Laboratory data

KMo4O6 (form II (high-pressure), P4/mbm, Z = 2, X-ray diffraction) | experimental | cell volume V 272.6 Å³
C10H9NO4 (P-1, 48 atoms per cell, 293 K, diffraction) | experimental | cell volume V 468 Å³
Tl2Ba2CuO6 (tetragonal I4/mmm, I4/mmm, Z = 2) | experimental | cell volume V 352.9 Å³
ZnCu2SiS4 (Pmn21, 16 atoms per cell, single crystal, 296 K, single-crystal X-ray diffraction) | experimental | cell volume V 292.2 Å³
Fe3O4 (Fd-3m, 56 atoms per cell, 10 K, diffraction) | experimental | cell volume V 589.6 Å³
CsTiBr3 (P63/mmc, Z = 2, diffraction) | experimental | cell volume V 322.7 Å³
Fe2O3 (β, Ia-3, 80 atoms per cell) | experimental | cell volume V 830.6 Å³
HgSb4S8 (C2/c, Z = 8, diffraction) | experimental | cell volume V 2502 Å³